How well do first-principles methods describe β-FeB (Pnma)?

### Young's modulus
| source | value | notes |
|---|---|---|
| DFT-r2SCAN | 401 GPa | calculated |
| rVV10 | 364 GPa | calculated |
| revPBE+D3 | 399 GPa | calculated |
| PBE0 | 323 GPa | calculated |
| vdW-DF-cx | 364 GPa | calculated |
| DFT (LDA) | 366 GPa | calculated |
| DFT-PBE | 365 GPa | calculated |
| HSE06+D3 | 349 GPa | calculated |
| RPBE | 353 GPa | calculated |
| vdW-DF3-opt2 | 362 GPa | calculated |
| r²SCAN+D4 | 412 GPa | calculated |
| DFT-PBEsol | 377 GPa | calculated |
| DFT-HSE06 | 318 GPa | calculated |
| AM05 | 378 GPa | calculated |
| expt. | 600 GPa | orthorhombic |
| expt. | 343.23 GPa | 293 K |
| expt. | 343 GPa | 298 K |

### Volume
| source | value | notes |
|---|---|---|
| CHGNet 0.3.0 (machine-learned potential) | 7.994 Å³/atom | calculated |
| r²SCAN+D3 | 8.03 Å³/atom | calculated |
| DFT-PBEsol | 7.808 Å³/atom | calculated |
| DFT-PBE | 7.96 Å³/atom | calculated |
| revTPSS | 7.72 Å³/atom | calculated |
| B3LYP | 9.06 Å³/atom | calculated |
| optB86b-vdW | 7.87 Å³/atom | calculated |
| vdW-DF-cx | 7.81 Å³/atom | calculated |
| DFT-r2SCAN | 8.13 Å³/atom | calculated |
| MS2 | 7.92 Å³/atom | calculated |
| DFT-HSE06 | 8.85 Å³/atom | calculated |
| DFT (LDA) | 7.51 Å³/atom | calculated |
| PBE0 | 8.83 Å³/atom | calculated |
| vdW-DF3-opt2 | 7.84 Å³/atom | calculated |
| expt. | 8.23 Å³/atom | 300 K, diffraction |

### Heat capacity at 300 K
| source | value | notes |
|---|---|---|
| r²SCAN, quasi-harmonic to first order, at constant pressure, with the electrons' part, if any | 36.8 J/(K mol FeB) | calculated |
| expt. | 50.2 J/(mol K) | heat capacity, orthorhombic, 298.15 K |
| expt. | 50.21 J/(mol K) | heat capacity, 298.15 K |

### Density
| source | value | notes |
|---|---|---|
| DFT-PBE | 6.952 g/cm³ | calculated |
| DFT-PBEsol | 7.086 g/cm³ | calculated |
| DFT-r2SCAN | 6.81 g/cm³ | calculated |
| expt. | 6.73 g/cm³ | orthorhombic |
| expt. | 6.7 g/cm³ | orthorhombic |
| expt. | 6.75 g/cm³ | - |

### Formation energy
| source | value | notes |
|---|---|---|
| DFT-PBE | -0.373 eV/atom | calculated |
| RPBE | -0.338 eV/atom | calculated |
| PET-OMat (a learned potential that was trained on PBE), at its own relaxed structure and not DFT's | -0.369 eV/atom | calculated |
| DFT-PBEsol | -0.433 eV/atom | calculated |
| RPA, on the r²SCAN structure | -0.24 eV/atom | calculated |
| r²SCAN+D4 | -0.282 eV/atom | calculated |
| PBE+D3 | -0.427 eV/atom | calculated |
| DFT-r2SCAN | -0.246 eV/atom | calculated |
| DFT (LDA) | -0.437 eV/atom | calculated |
| revPBE | -0.35 eV/atom | calculated |
| HSEsol | -0.183 eV/atom | calculated |
| SevenNet-l3i5 (machine-learned potential) | -0.425 eV/atom | calculated |
| DFT-HSE06 | -0.16 eV/atom | calculated |
| MS2 | -0.255 eV/atom | calculated |
| expt. | -71.2 kJ/mol, or -0.369 eV/atom | formation enthalpy, powder, 298 K |

### Poisson's ratio
| source | value | notes |
|---|---|---|
| revPBE+D3 | 0.286 | calculated |
| DFT (LDA) | 0.321 | calculated |
| DFT-PBEsol | 0.3 | calculated |
| r²SCAN+rVV10 | 0.219 | calculated |
| optB88-vdW | 0.297 | calculated |
| vdW-DF2 | 0.289 | calculated |
| HSE06+D3 | 0.166 | calculated |
| DFT-r2SCAN | 0.217 | calculated |
| rVV10 | 0.29 | calculated |
| DFT-PBE | 0.29 | calculated |
| optB86b-vdW | 0.297 | calculated |
| DFT-HSE06 | 0.182 | calculated |
| PBE0 | 0.184 | calculated |
| r²SCAN+D4 | 0.217 | calculated |
| expt. | 0.15 | - |

### Lattice thermal conductivity at 300 K
| source | value | notes |
|---|---|---|
| DFT-r2SCAN | 40 W/(m K) | calculated |
| expt. | 12 W/(m K) | thermal conductivity, 293 K |

### Band gap
| source | value | notes |
|---|---|---|
| v2-sregTM | 0.00 eV | calculated |
| DFT-HSE06 | 0.00 eV | calculated |
| PBEsol+SOC | 0.00 eV | calculated |
| PW91 | 0.00 eV | calculated |
| optB86b-vdW | 0.00 eV | calculated |
| vdW-DF-cx | 0.00 eV | calculated |
| RPBE | 0.00 eV | calculated |
| PBEsol+DMFT | 0.00 eV | calculated |
| r²SCAN+rVV10 | 0.00 eV | calculated |
| DFT-r2SCAN | 0.00 eV | calculated |
| revTPSS | 0.00 eV | calculated |
| DFT (LDA) | 0.00 eV | calculated |
| DFT-PBEsol | 0.00 eV | calculated |
| DFT-PBE | 0.00 eV | calculated |
| expt. | 0 eV | a metal, no gap |

### Thermal expansion at 300 K
| source | value | notes |
|---|---|---|
| r²SCAN, quasi-harmonic to first order | 7.4 10⁻⁶/K | calculated |
| DFT-r2SCAN | 7.6 10⁻⁶/K | calculated |
| expt. | 9.5 10⁻⁶/K | approximate, up to about 100 C |

### Net moment
| source | value | notes |
|---|---|---|
| DFT-PBEsol | 0.563 μB/atom | calculated |
| DFT-r2SCAN | 0.92 μB/atom | calculated |
| vdW-DF-cx | 0.565 μB/atom | calculated |
| DFT (LDA) | 0.551 μB/atom | calculated |
| r²SCAN+SOC | 1.022 μB/atom | calculated |
| revTPSS | 0.595 μB/atom | calculated |
| BLYP | 0.563 μB/atom | calculated |
| HSE06+D3 | 1.405 μB/atom | calculated |
| DFT-PBE | 0.583 μB/atom | calculated |
| DFT-HSE06 | 1.445 μB/atom | calculated |
| PBE0 | 1.44 μB/atom | calculated |
| optB86b-vdW | 0.574 μB/atom | calculated |
| optB88-vdW | 0.571 μB/atom | calculated |
| RPBE | 0.597 μB/atom | calculated |
| expt. | 0.56 μB | saturation moment per atom, extrapolated to 0 K |
| expt. | 0.55 μB | saturation moment per atom, beta-FeB type, 4 K, magnetometry |
| expt. | 0.549 μB | saturation moment per atom, powder, magnetometry |